Calculated properties

Within r²SCAN, Na2LiAlAs2 in Cmce is found to have a r2SCAN gap without the coupling of 1.96 eV. Within r²SCAN, RbAsBrF3 in P-1 is found to have a r2SCAN gap without the coupling of 4.51 eV. Within r²SCAN, K3BiAs6Se12 in P-3 is found to have a r2SCAN gap without the coupling of 1.72 eV. Within r²SCAN, SrPdTe in P6_3/mmc is found to have a r2SCAN gap without the coupling of 0.13 eV. Within r²SCAN, BaTi(AsO4)2 in C2/m is found to have a r2SCAN gap without the coupling of 3.04 eV. KNaSnF6 in Pna21 was studied in r²SCAN, where its r2SCAN gap without the coupling equals 6.42 eV. Within r²SCAN, CaZnOS (calcium zinc oxysulfide) in Pca2_1 is found to have a r2SCAN gap without the coupling of 2.85 eV. In the lab, CaZnOS (P63mc) shows a band gap of 4.27 eV (powder, diffuse reflectance). C4H18B2P2 in P2_1/c was studied in r²SCAN, where its r2SCAN gap without the coupling equals 6.00 eV. Within r²SCAN, BaLa2S4 in I-42d is found to have a r2SCAN gap without the coupling of 2.47 eV. Within r²SCAN, YNbO4 (yttrium niobate) in P2/c is found to have a r2SCAN gap without the coupling of 3.88 eV. As measured, YNbO4 (C2/c) has an optical gap of 4.4 eV (at an unstated temperature, from Tauc plots of transmittance, on a single crystal). Within r²SCAN, C3H5N3S in P21/c is found to have a r2SCAN gap without the coupling of 3.58 eV. SrGeI4 in C2/m was studied in r²SCAN, where its r2SCAN gap without the coupling equals 2.55 eV. Within r²SCAN, beta-tin tetraborate is found to have a r2SCAN gap without the coupling of 4.07 eV. InNb(PO4)2 in C2/m was studied in r²SCAN, where its r2SCAN gap without the coupling equals 2.07 eV. Within r²SCAN, La2BiO5 in C2 is found to have a r2SCAN gap without the coupling of 1.31 eV. Mg2ZrSnO6 in R3 was studied in r²SCAN, where its r2SCAN gap without the coupling equals 4.80 eV.